Computed values

Calculations on CaWO4 in I41/a with DFT (r2SCAN) (remark: the highest of several in any direction) yield an ω<sub>LO</sub>(Γ) of 903 cm-1.
With HSE06+D3, we obtain for huntite-type gadolinium iron borate a cell volume per atom of 9.9 Å³/atom. Measurements on it find a volume of 9.87 Å³/atom (297 K, diffraction).
Calculations on MnFe3Si4 in R3 with DFT (r2SCAN) yield a density of 6.25 g cm⁻³, an energy above the lowest-energy combination of other phases of 26 meV atom⁻¹, a crystal binding energy relative to isolated atoms of 4.77 eV/atom and a total DOS at the Fermi energy of 0.53 per eV per atom.
Calculations on CsTlZrF<sub>6</sub> in P312 with DFT (r2SCAN) (remark: without LO-TO splitting) yield an ω<sub>max</sub>(Γ) of 563 cm-1.
Calculations on SrTaIr in P4/nmm with DFT (r2SCAN) yield a ρλ product along [001] of 120.7 10⁻¹⁶ Ω m².
Calculations on 2H-AuAlO<sub>2</sub> in P6<sub>3</sub>/mmc with hybrid DFT (HSE06) yield a calculated bandgap of 1.78 eV.
Calculations on K2Cu(C2O4)2·4H2O in P21/c with r2SCAN+U+rVV10 yield a Cu local moment of 0.70 Bohr magnetons.
With DFT (r2SCAN), we obtain for CaFe<sub>2</sub>SiP in I4mm an E<sub>f</sub> of -0.58 eV/atom.